As measured, Nb5Ga4 (Ga4Ti5 type, P63/mcm, Z = 2) is found to have a cell volume V of 297.1 Å³. As measured, Sn (α, Fd-3m, 8 atoms per cell) is found to have a cell volume V of 272.1 Å³. As measured, Ce3Sn (Pm-3m, 4 atoms per cell, diffraction) is found to have a cell volume V of 119.6 Å³. As measured, Na2MgH32S2O24 (P-1, Z = 1, 298 K, diffraction) is found to have a cell volume V of 563.3 Å³.